Simulation summary

Ag2 Rh1 Y3 (Cmmm) by r2SCAN meta-GGA => energy above the convex hull 6 meV per atom, cohesive energy 4.43 eV atom⁻¹, electronic DOS g(EF) 0.64 per eV per atom, Sommerfeld constant without mass enhancement 9.06 mJ/(mol K²), density 7.20 g cm⁻³
Ir1 Mg2 Ni3 (R-3m) by r2SCAN meta-GGA => energy above the convex hull 32 meV per atom, cohesive energy 4.31 eV atom⁻¹, electronic DOS g(EF) 0.75 per eV per atom, Sommerfeld constant without mass enhancement 10.68 mJ/(mol K²), density 8.48 g cm⁻³, heat of formation with spin-orbit effects included -0.231 eV atom⁻¹
Ca4 Pd5 Sr1 (P4/mmm) by r2SCAN meta-GGA => energy above the convex hull 29 meV per atom, cohesive energy 3.69 eV atom⁻¹, electronic DOS g(EF) 0.33 per eV per atom, Sommerfeld constant without mass enhancement 7.7 mJ/(mol K²), density 5.82 g cm⁻³
Ni1 Sn1 Y1 (P-62m) by r2SCAN meta-GGA => energy above the convex hull 25 meV per atom, cohesive energy 4.69 eV atom⁻¹, electronic DOS g(EF) 0.36 per eV per atom, Sommerfeld constant without mass enhancement 2.52 mJ/(mol K²), density 7.43 g cm⁻³, heat of formation with spin-orbit effects included -0.683 eV atom⁻¹
CrIrPt2 (P4/mmm) by r2SCAN meta-GGA => energy above the convex hull 67 meV per atom, cohesive energy 5.74 eV atom⁻¹, electronic DOS g(EF) 1.06 per eV per atom, Sommerfeld constant without mass enhancement 9.96 mJ/(mol K²), density 18.27 g cm⁻³, heat of formation with spin-orbit effects included -0.241 eV atom⁻¹
Ag1 Au12 Mg3 (P4/mmm) by r2SCAN meta-GGA => energy above the convex hull 12 meV per atom, cohesive energy 3.38 eV atom⁻¹, electronic DOS g(EF) 0.28 per eV per atom, Sommerfeld constant without mass enhancement 10.6 mJ/(mol K²), density 15.24 g cm⁻³, heat of formation with spin-orbit effects included -0.318 eV atom⁻¹
SrMgAu4Zn2 (R-3m) by r2SCAN meta-GGA => energy above the convex hull 89 meV per atom, cohesive energy 3.00 eV atom⁻¹, electronic DOS g(EF) 0.34 per eV per atom, Sommerfeld constant without mass enhancement 6.40 mJ/(mol K²), density 10.74 g cm⁻³, heat of formation with spin-orbit effects included -0.484 eV atom⁻¹
Rh3 Ta1 Ti2 (P2/m) by r2SCAN meta-GGA => energy above the convex hull 56 meV per atom, cohesive energy 6.29 eV atom⁻¹, electronic DOS g(EF) 0.87 per eV per atom, Sommerfeld constant without mass enhancement 12.30 mJ/(mol K²), density 10.78 g cm⁻³, heat of formation with spin-orbit effects included -0.681 eV atom⁻¹
Ca2 Mn2 O5 (Cm) by r2SCAN+U => energy above the convex hull 70 meV per atom, electronic DOS g(EF) 0.07 per eV per atom, Sommerfeld constant without mass enhancement 1.44 mJ/(mol K²), density 4.05 g cm⁻³
Ga9 La3 Mg2 (Immm) by r2SCAN meta-GGA => energy above the convex hull 32 meV per atom, cohesive energy 3.48 eV atom⁻¹, electronic DOS g(EF) 0.30 per eV per atom, Sommerfeld constant without mass enhancement 9.8 mJ/(mol K²), density 6.17 g cm⁻³
Cu1 Ni2 Se4 (Fd-3m) by r2SCAN meta-GGA => energy above the convex hull 0.0 meV per atom, cohesive energy 3.67 eV atom⁻¹, electronic DOS g(EF) 0.46 per eV per atom, Sommerfeld constant without mass enhancement 7.63 mJ/(mol K²), density 6.45 g cm⁻³
Rh4 Si2 Zn1 (P4/mmm) by r2SCAN meta-GGA => energy above the convex hull 9 meV per atom, cohesive energy 5.41 eV atom⁻¹, electronic DOS g(EF) 0.31 per eV per atom, Sommerfeld constant without mass enhancement 5.04 mJ/(mol K²), density 9.37 g cm⁻³
Al2 Au8 Cu3 (Cmmm) by r2SCAN meta-GGA => energy above the convex hull 60 meV per atom, cohesive energy 3.68 eV atom⁻¹, electronic DOS g(EF) 0.32 per eV per atom, Sommerfeld constant without mass enhancement 9.8 mJ/(mol K²), density 13.65 g cm⁻³, heat of formation with spin-orbit effects included -0.135 eV atom⁻¹
Ag7 Ca2 Zn1 (P-4m2) by r2SCAN meta-GGA => energy above the convex hull 93 meV per atom, cohesive energy 2.69 eV atom⁻¹, electronic DOS g(EF) 0.39 per eV per atom, Sommerfeld constant without mass enhancement 9.2 mJ/(mol K²), density 7.03 g cm⁻³
Ba2 Br2 F1 Te1 (Ibam) by r2SCAN+rVV10 => energy above the convex hull 64 meV per atom, cohesive energy 4.47 eV atom⁻¹, electronic DOS g(EF) 0.17 per eV per atom, Sommerfeld constant without mass enhancement 2.40 mJ/(mol K²), density 4.94 g cm⁻³, heat of formation with spin-orbit effects included -2.671 eV atom⁻¹
S2 Sb3 Te2 (C2/m) by r2SCAN+rVV10 => energy above the convex hull 119 meV per atom, cohesive energy 2.89 eV atom⁻¹, electronic DOS g(EF) 0.24 per eV per atom, Sommerfeld constant without mass enhancement 3.99 mJ/(mol K²), density 5.52 g cm⁻³, heat of formation with spin-orbit effects included -0.087 eV atom⁻¹
Cu5 Ti1 (Cmmm) by r2SCAN meta-GGA => energy above the convex hull 92 meV per atom, cohesive energy 4.01 eV atom⁻¹, electronic DOS g(EF) 0.72 per eV per atom, Sommerfeld constant without mass enhancement 10.14 mJ/(mol K²), density 8.19 g cm⁻³
fcc Au by r2SCAN meta-GGA => energy above the convex hull 0.0 meV per atom, cohesive energy 3.42 eV atom⁻¹, electronic DOS g(EF) 0.27 per eV per atom, Sommerfeld constant without mass enhancement 0.63 mJ/(mol K²), density 18.65 g cm⁻³; vs measured: cohesive energy = 368.2 kJ/mol, Sommerfeld coefficient = 0.743 mJ/(mol K²) (low-temperature calorimetry), density = 19.3 g/cm³ (fc cubic, 293 K)
Ru4PdAl5 (P4/mmm) by r2SCAN meta-GGA => energy above the convex hull 24 meV per atom, cohesive energy 5.51 eV atom⁻¹, electronic DOS g(EF) 0.61 per eV per atom, Sommerfeld constant without mass enhancement 14.5 mJ/(mol K²), density 7.98 g cm⁻³
Ba3 In3 Sr2 (Immm) by r2SCAN meta-GGA => energy above the convex hull 78 meV per atom, cohesive energy 2.51 eV atom⁻¹, electronic DOS g(EF) 0.72 per eV per atom, Sommerfeld constant without mass enhancement 13.68 mJ/(mol K²), density 4.50 g cm⁻³
4H-Cu by r2SCAN meta-GGA => energy above the convex hull 4 meV per atom, cohesive energy 3.89 eV atom⁻¹, electronic DOS g(EF) 0.30 per eV per atom, Sommerfeld constant without mass enhancement 0.70 mJ/(mol K²), density 9.22 g cm⁻³; vs measured: Cu (Fm-3m): cohesive energy = 3.51 eV per atom (with the zero-point energy taken out), Sommerfeld coefficient = 0.668 mJ/(mol K²) (low-temperature calorimetry), density = 8900 kg/m³, or 8.9 g/cm³ (300 K)
SrRh2Ga5 (Immm) by r2SCAN meta-GGA => energy above the convex hull 36 meV per atom, cohesive energy 3.96 eV atom⁻¹, electronic DOS g(EF) 0.42 per eV per atom, Sommerfeld constant without mass enhancement 7.92 mJ/(mol K²), density 7.21 g cm⁻³
Fe1 Ga3 Ti2 (P63/mmc) by r2SCAN meta-GGA => energy above the convex hull 56 meV per atom, cohesive energy 4.13 eV atom⁻¹, electronic DOS g(EF) 0.64 per eV per atom, Sommerfeld constant without mass enhancement 9.00 mJ/(mol K²), density 6.83 g cm⁻³
Ba2SmCu3O7 (Pmmm) by r2SCAN meta-GGA => energy above the convex hull 3 meV per atom, electronic DOS g(EF) 0.21 per eV per atom, Sommerfeld constant without mass enhancement 6.4 mJ/(mol K²), density 6.91 g cm⁻³, non-4f contribution to the total magnetic moment 0.00 μB per formula unit